## CeIr5 (P6/mmm, Z = 1, diffraction)
Lab-measured results
cell volume V: 104.6 Å³

## GdTa7O19 (P-6c2, 54 atoms per cell, 293 K, powder XRD)
Lab-measured results
cell volume V: 664.8 Å³

## Tm2O3 (cubic, Ia-3, 80 atoms per cell)
Lab-measured results
cell volume V: 1144 Å³

## Bi (trigonal, R-3m, hexagonal axes, 6 atoms per cell)
Lab-measured results
cell volume V: 212.3 Å³

## HPbBrO (Pnma, Z = 4, Guinier powder X-ray diffraction)
Lab-measured results
cell volume V: 302.2 Å³

## NbN (hexagonal epsilon, P63/mmc, Z = 4)
Lab-measured results
cell volume V: 85.51 Å³

## C20H20F6O4PS12 (P-1, Z = 1, 293 K, diffraction)
Lab-measured results
cell volume V: 768.9 Å³

## VF2 (rutile, P42/mnm, 6 atoms per cell)
Lab-measured results
cell volume V: 74.7 Å³

## YAu2Si2 (ThCr2Si2 type, I4/mmm, 10 atoms per cell, X-ray powder diffraction)
Lab-measured results
cell volume V: 182.1 Å³

## H2C2N2Cl (P21/c, 28 atoms per cell, 293 K, diffraction)
Lab-measured results
cell volume V: 335 Å³

## Ca2Cu6P5 (I4/mmm, 26 atoms per cell)
Lab-measured results
cell volume V: 397.5 Å³

## RhSi (P213, 8 atoms per cell, powder)
Lab-measured results
cell volume V: 102.3 Å³

## Be (hcp, P63/mmc, 2 atoms per cell)
Lab-measured results
cell volume V: 16.22 Å³

## Ba3In2O5Cl2 (I4/mmm, Z = 2)
Lab-measured results
cell volume V: 447.3 Å³

## MoNi4 (β, tetragonal, I4/m, 10 atoms per cell)
Lab-measured results
cell volume V: 116 Å³

## Lu2V2O7 (cubic, Fd-3m, 88 atoms per cell)
Lab-measured results
cell volume V: 977.1 Å³